PET-MAD-S 1.6 (machine-learned potential) gives CsCl-type ScAg a V/N of 20.0 A^3/atom. In the lab, it shows a volume of 19.86 Å³/atom (diffraction).